Computed values

[DD-r2SCANH] layered perovskite Ca₃Ti₂O₇: calculated band gap Eg = 4.72 eV; vs experimental value: band gap = 3.94 eV (single crystal, 300 K, optical absorption)
[HSE06+D3(BJ)] gold difluoride [Cmce, no. 64], +1% [001] uniaxial strain (remark: without LO-TO splitting): highest-frequency Γ mode without LO–TO splitting = 512 cm⁻¹
[DFT-r2SCAN] SrMgAl₂Sn [Imm2, no. 44] (remark: metallic, and in good metals electrons carry most of the heat): ratio of bulk modulus to shear modulus = 1.71, longitudinal acoustic velocity = 4.80 km s⁻¹, transverse elastic wave velocity vt = 2.75 km s⁻¹, average acoustic velocity = 3.06 km s⁻¹, Debye temperature (ΘD) = 311 K, amorphous limit of the lattice thermal conductivity = 0.67 W/m·K
[optB88-vdW] Ti₆MoSn [Pm3̄, no. 200]: mean density of states in a window of roughly ±0.2 eV centred on EF = 1.889 states/eV per atom